Within r2SCAN, Ni4YB (space group P6/mmm) is found to have a hull distance of 0.0 meV atom⁻¹, a cohesive energy of 5.28 eV per atom, a Fermi-level density of states of 0.38 per eV per atom, an unenhanced Sommerfeld coefficient γ of 5.28 mJ/(mol K²) and a density ρ of 7.62 g/cm3. Measurements on it find a Sommerfeld coefficient of 14.1 mJ/(mol K²) (at a low temperature, from the heat capacity).

SnBa2O2Se2 (space group I4/mmm) was studied in r2SCAN, where its C_V at 50 K equals 56.0 J/(mol K), its C_V at 100 K equals 111.3 J/(mol K), its C_V at 200 K equals 151.2 J/(mol K), its C_V at 298 K equals 163.1 J/(mol K), its C_V at 600 K equals 171.5 J/(mol K) and its C_V at 1000 K equals 173.6 J/(mol K).

Within r2SCAN, Ag5Pt5Ca2 (space group Pmmm) is found to have a hull distance of 161 meV atom⁻¹, a cohesive energy of 4.29 eV per atom, a Fermi-level density of states of 0.32 per eV per atom, an unenhanced Sommerfeld coefficient γ of 9.1 mJ/(mol K²), a density ρ of 11.47 g/cm3 and a spin-orbit-corrected formation energy per atom of -0.359 eV per atom.

Within PET-OMat, harmonic, at constant volume, on a structure that the potential relaxed and DFT didn't, ScPt2CuO6 (space group P-1) is found to have a constant-volume heat capacity C_V at 298 K (MLIP, harmonic approximation) of 190 J/(mol K).

CoRhP (space group P4/nmm) was studied in PBEsol+DMFT, where its linear specific heat coefficient γ equals 6.471 mJ/(mol K²).

Sc5YSe6 (space group C2/m) was studied in r2SCAN, where its hull distance equals 36 meV atom⁻¹, its cohesive energy equals 5.11 eV per atom, its Fermi-level density of states equals 0.58 per eV per atom, its unenhanced Sommerfeld coefficient γ equals 16.3 mJ/(mol K²) and its density ρ equals 5.20 g/cm3.

Within r²SCAN, harmonic, at constant volume, Ga3Ni8Ti (space group Immm) is found to have a harmonic vibrational heat capacity at 298 K calculated with r2SCAN of 277 J/(mol K).

ThRb5O5 (space group C2/m) was studied in r2SCAN, where its hull distance equals 78 meV atom⁻¹, its cohesive energy equals 4.08 eV per atom, its Fermi-level density of states equals 0.75 per eV per atom, its unenhanced Sommerfeld coefficient γ equals 19.5 mJ/(mol K²), its density ρ equals 4.93 g/cm3 and its spin-orbit-corrected formation energy per atom equals -1.933 eV per atom.

ZrHf3H8 (space group I4/mmm) was studied in PBEsol, where its mean linear thermal expansivity at room temperature equals 5.508 ppm/°C, its Grüneisen coefficient at a temperature of 300 K equals 1.318, its C_p at room temperature equals 117.95 J/(mol K) and its entropy at 298.15 K equals 155.3 J/(mol K).

Within r²SCAN, harmonic, Ta6LiC6F2 (space group P-4m2) is found to have an upper-to-lower edge frequency ratio of the lowest phonon band gap (r2SCAN, 1 if no gap) of 1.19, a zero-point energy E_ZP from r2SCAN phonons of 68.1 meV atom⁻¹ and an entropy of lattice vibrations at 298 K at the r2SCAN level of 308 J/(mol K).

Within r2SCAN, OsMn3Ta2 (space group R-3m) is found to have a hull distance of 29 meV atom⁻¹, a cohesive energy of 5.81 eV per atom, a Fermi-level density of states of 0.83 per eV per atom, an unenhanced Sommerfeld coefficient γ of 11.70 mJ/(mol K²), a density ρ of 13.78 g/cm3 and a spin-orbit-corrected formation energy per atom of -0.199 eV per atom.

Within r2SCAN, WV (space group Cmme) is found to have a lowest optical phonon frequency at Γ (imaginary shown as negative) of 105.5 cm^-1, a mean linear thermal expansivity at room temperature of 5.606 ppm/°C, a Grüneisen coefficient at a temperature of 300 K of 1.593, a C_p at room temperature of 47.54 J/(mol K) and an entropy at 298.15 K of 58.00 J/(mol K).

Ru3ZrB (space group Pm-3m) was studied in PBEsol+DMFT, where its linear specific heat coefficient γ equals 6.010 mJ/(mol K²).

Zn12Y (space group I4/mmm) (element: Y) was studied in a learned potential, harmonic, on a structure that the potential relaxed and DFT didn't, where its upper edge divided by lower edge of the lowest-frequency gap in the phonon spectrum computed with a machine-learning force field (1 without a gap) equals 1, its zero-point energy from a machine-learned potential equals 24.8 meV atom⁻¹, its harmonic lattice entropy at 298 K from ML force field phonons equals 499 J/(mol K), its average vibrational frequency of Y from a machine-learning potential equals 137 cm^-1 and its rms displacement of Y along one axis at 298 K from a machine-learned potential equals 0.077 Å.

Within r2SCAN, Ag2Pd7Ba3 (space group R-3m) is found to have a hull distance of 0.0 meV atom⁻¹, a cohesive energy of 3.91 eV per atom, a Fermi-level density of states of 0.20 per eV per atom, an unenhanced Sommerfeld coefficient γ of 5.8 mJ/(mol K²) and a density ρ of 9.07 g/cm3.

IrNiSb (space group P4/nmm) was studied in PBEsol+DMFT, where its linear specific heat coefficient γ equals 1.029 mJ/(mol K²).